First-principles data

Within HSE06, TlAg3MnSe4 in P-43m is found to have a theoretical band gap of 0.00 eV.

orthorhombic Ir<sub>2</sub>Rh<sub>4</sub>Al<sub>3</sub>Sn<sub>3</sub> in Pmmm was studied in HSE06, where its theoretical band gap equals 0.00 eV.

The (11-20) surface of rhombohedral TaCoNiSi<sub>3</sub> in R3m (7.7 Å film) was studied in HSE06, where its theoretical band gap equals 0.00 eV.

Within rSCAN, rhombohedral Mg<sub>2</sub>Sc<sub>2</sub>Ag<sub>3</sub> in R-3m is found to have a theoretical band gap of 0.00 eV.

triclinic TlCu<sub>2</sub>MnCl<sub>8</sub> in P-1 was studied in HSE06, where its theoretical band gap equals 1.61 eV.

SrGaSiH in P3m1 (+2.4% biaxial strain in the (10-10) plane) was studied in rev-vdW-DF2, where its theoretical band gap equals 0.35 eV.

Within LDA, cubic BeTe in F-43m is found to have a theoretical band gap of 1.92 eV. Experimentally, it has a band gap of 2.7 eV (zincblende).

monoclinic LiBaInO<sub>3</sub> in P2<sub>1</sub>/m was studied in HSE06, where its theoretical band gap equals 4.28 eV.

Within r²SCAN, Mg5Pt4Sn in P4/mmm is found to have a theoretical band gap of 0.00 eV.

Within HSE06, monoclinic TlAcO<sub>3</sub> in P2<sub>1</sub>/m is found to have a theoretical band gap of 2.42 eV.

Within HSE06, the (100) surface of monoclinic BaAgVTe<sub>3</sub> in P2<sub>1</sub>/m (7.8 Å film) is found to have a theoretical band gap of 0.95 eV.

monoclinic TlSbF<sub>6</sub> in C2/m (-0.5% biaxial strain in the (001) plane) was studied in PBEsol, where its theoretical band gap equals 4.20 eV.